In the gas phase, Th has an electron affinity of 0.61 eV as a free atom.

The element Cl has an electron affinity of 3.61 eV.

The electron affinity of Mg is not positive, as its atom forms no stable anion.

The electron affinity of the Ag atom is 1.30 eV.

The electron affinity of the Dy atom is 0.015 eV.

For Pd, the electron affinity is 0.56 eV.